First-principles data

| Crystal | Symmetry | Method | Result | experiment |
|---|---|---|---|---|
| LiH₃SO₅ | Cc | a learned potential, harmonic, on a structure that the potential relaxed and DFT didn't | frequency of the softest zone-centre optic mode with a machine-learning interatomic potential (negative when imaginary) 40 cm⁻¹; ω_max(Γ) (MLIP, no LO-TO splitting) 3149 cm⁻¹; MLIP-predicted frequency of the softest cell-doubling mode (negative for an unstable mode) 25 cm⁻¹; upper limit of the phonon spectrum predicted by an ML potential 3178 cm⁻¹; average phonon frequency from a machine-learning interatomic potential 864 cm⁻¹; first phononic band gap edge ratio from a machine-learned interatomic potential (upper/lower, 1 when there is no gap) 1.08 | - |
| Mn₅O₈ | R3̄m | r²SCAN+U | density 4.32 g/cm³; E_hull (compound itself excluded from the hull) 99 meV/atom | Mn5O8 (monoclinic, C2/m): density = 4.85 g/cm³ (293 K) |
| Si3(BO3)4 | P-43m | DFT (PBE) | magnetic moment 0.00 μ_B/atom | - |
| NaLiS | P4/nmm | DFT (PBEsol) | mean atomic volume 17.2 Å^3/atom | - |
| Ni₃In₂S₂ shandite | - | DFT (r2SCAN) | density 6.94 g/cm³; E_hull (compound itself excluded from the hull) -66 meV/atom; energy of cohesion 4.01 eV/atom; Fermi-level density of states 0.42 per eV per atom | - |
| Ca₂Bi | I4/mmm | PET-OMAD-S (machine-learned potential) | GH 23.74 GPa; VRH Young's modulus 57.16 GPa; C11 57.59 GPa; C12 15.88 GPa; C13 15.21 GPa; C33 85.75 GPa | - |
| vacancy-ordered double perovskite Rb₂PtI₆ | - | rev-vdW-DF2 | magnetic moment 0.00 μ_B/atom | - |
| K4CaU3O12 | Im-3m | DFT (PBE) | density 5.61 g/cm³; E_hull (compound itself excluded from the hull) -21 meV/atom; energy of cohesion 5.93 eV/atom | - |
| CaLaAlO₄ | I4mm | PBEsol, quasi-harmonic to first order | average linear thermal expansion coefficient at 300 K (PBEsol) 11.9 ppm/°C; linear thermal expansivity α averaged from 300 K to 1000 K using the PBEsol functional 13.4 ppm/°C; thermodynamic Gruneisen parameter γth from PBEsol at T = 300 K 2.12 | - |
| BaSn2 | P-3m1 | DFT (r2SCAN) | spectral bandwidth of optical hyperbolicity 0.00 eV; CIELAB chroma C*ab 2; CIE 1976 lightness (L*) 75; CIELAB a* 0.00; CIELAB b* -2; flat-surface solar absorptance 53 % | - |
| PuNi₅ | P6/mmm | DFT (r2SCAN) | density 11.16 g/cm³; E_hull (compound itself excluded from the hull) -38 meV/atom; energy of cohesion 4.64 eV/atom; Fermi-level density of states 0.92 per eV per atom | density = 10.8 g/cm³ (CaZn5 type, X-ray) |
| trigonal BaSi₂ | P3̄m1 | r²SCAN+rVV10 | mean atomic volume 25.2 Å^3/atom | volume = 25.20 Å³/atom (diffraction) |
| Li₂Fe₂MoO₅ | C2/m | r²SCAN+U | saturation magnetic polarisation Js 1.09 T; E(lowest non-FM order) − E(FM) -103 meV per magnetic atom | - |
| BAl₂P₂As | I4̄m2 | PET-OMAD-S (machine-learned potential) | GH 48.38 GPa; VRH Young's modulus 124.2 GPa; C11 156.8 GPa; C12 48.42 GPa; C13 70.73 GPa; C33 173.0 GPa | - |
| LaCo₃Ni₂ | P6/mmm | DFT (r2SCAN) | density 8.39 g/cm³; E_hull (compound itself excluded from the hull) 101 meV/atom; energy of cohesion 4.61 eV/atom; Fermi-level density of states 0.90 per eV per atom | - |
| K2GdAlSe4 | I-42m | r²SCAN+rVV10 | formation energy per atom -1.55 eV/atom | - |